First-principles data

[HSE06 hybrid DFT] CaSc₃(BO₃)₄ (space group R32): calculated electronic band gap = 0.0 eV
[r2SCAN meta-GGA] Y3NiAl (space group Pnma): free-carrier plasma energy without interband screening = 2.58 eV, smallest principal value of unscreened ħω_p = 1.78 eV, lowest bulk plasmon energy = 12.86 eV, plasmonic figure of merit −ε′/ε″ at 633 nm = 0.16, solar absorptivity of the opaque material = 40 %, visible light transmission (VLT) through a 10 nm film = 28 %
[r²SCAN+rVV10] CsBe2Br5 (space group C2): calculated minimum vertical gap between the valence and conduction bands = 5.49 eV
[SevenNet-l3i5 (machine-learned potential)] Y₄CoPd (space group C2/c): formation energy = -0.4 eV per atom
[r2SCAN meta-GGA] Ca₂MgAu₉Zn₂ (space group C222): ⟨V_Bader⟩(Ca) = 13.1 Å³, ⟨V_Bader⟩(Mg) = 5.5 Å³, ⟨V_Bader⟩(Au) = 22.9 Å³, ⟨V_Bader⟩(Zn) = 13.3 Å³
[r²SCAN + SOC] MoP2 (space group Cmc21) (remark: The undoped crystal's own electrons and holes change the coefficient by 10 μV/K or more up to 10²¹ per cm³ at 300 K, up to 10²¹ at 600 K and up to 10²¹ at 900 K, and the second set's often at heavier doping and lower temperature too. Those values, of which some even have their sign reversed, hang on the overlap, and on giving electrons and holes the same relaxation time. r2SCAN can close a real gap. HSE06 gives these bands no gap): a-axis electrical conductivity per relaxation time σ/τ of the undoped material at 300 K = 86 ×10¹⁸ per Ω m s, a-axis electrical conductivity per relaxation time σ/τ of the undoped material at 600 K = 86 ×10¹⁸ per Ω m s, a-axis electrical conductivity per relaxation time σ/τ of the undoped material at 900 K = 87 ×10¹⁸ per Ω m s, undoped electrical conductivity over relaxation time along the b axis at 300 K = 66 ×10¹⁸ per Ω m s, undoped electrical conductivity over relaxation time along the b axis at 600 K = 67 ×10¹⁸ per Ω m s, undoped electrical conductivity over relaxation time along the b axis at 900 K = 69 ×10¹⁸ per Ω m s
[DD-RSH-CAM] MgZn₂S₃ (space group Imm2), point defect V_S, 4d site at (0, 0.17, 0.26): (2+/0) charge transition level above the VBM = 2.44 eV, (2+/0) charge transition level below the CBM = 2.08 eV, acceptor ionization energy (0/-) = 3.90 eV, (0/-) charge transition level below the CBM = 0.62 eV, (-/2-) charge transition level above the VBM = 4.26 eV, (-/2-) charge transition level below the CBM = 0.26 eV
[r²SCAN+rVV10] CsErS₂ (space group P6₃/mmc): ab-plane hole mass = 0.83 m_e, m*_h,∥c = 11 m_e
[r2SCAN meta-GGA] Ca₃AsN (space group Pnma): atomic volume = 21 Å³ per atom; vs experiment: volume 21.59 Å³/atom (diffraction)
[PBEsol + SOC] Hf2Al (space group I4/mcm): SC gap = 0.20 meV, relative width of the superconducting gap distribution = 65 %, London length λ_L = 70 nm, coherence length ξ = 220 nm, electronic heat capacity coefficient renormalised by electron-phonon coupling = 10 mJ/(K² mol of formula units), Fermi-level density of states g(E_F) summed over spin = 0.91 per eV per atom
[HSE06 + SOC] Zr(PO4)F (space group C2/c), electrons: Seebeck coefficient S at T = 600 K and doping concentration 1e+18 cm⁻³ = -736 uV/K, Seebeck coefficient S at T = 600 K and doping concentration 1e+19 cm⁻³ = -538 uV/K, Seebeck coefficient S at T = 600 K and doping concentration 1e+20 cm⁻³ = -340 uV/K, Seebeck coefficient S at T = 600 K and doping concentration 1e+21 cm⁻³ = -151 uV/K
[r²SCAN+rVV10] C₁₅H₁₇N₃O₄S (space group P2₁): convex hull distance ΔE_hull = 296 meV per atom, cohesive energy E_c = 4.75 eV per atom, density = 1.51 g/cm3
[r²SCAN with HSE06 band edges] Al₆Ge₅ (space group R3̄c), point defect V_Ge, 18e site at (0.35, 0, 0.25), most favorable growth conditions for the defect: formation energy with the Fermi level at midgap = 2.06 eV
[r²SCAN+rVV10] Ru (0001)/B-ended aluminium diboride-type HfB₂ (0001) interface: interfacial cleavage energy = 5.48 J/m2, work of adhesion (capped at twice the metal surface energy) = 5.48 J/m2, contact angle θ = 46 degrees, metal–substrate distance = 1.86 Å
[r²SCAN+U shifted to the HSE06 gap] SrGaWO5 (space group C2/c): calculated onset–gap separation (E_onset − E_gap) = 0.22 eV, absorption threshold for vertical transitions at α = 10 μm⁻¹ = 1.59 eV, theoretical maximum power conversion efficiency of a 0.5 μm thick solar cell from direct absorption = 24.2 %
[r2SCAN meta-GGA] Na₄Cr₂O₈·3H₂O (space group Fdd2): convex hull distance ΔE_hull = 0.0 meV per atom, cohesive energy E_c = 4.13 eV per atom, density = 2.49 g/cm3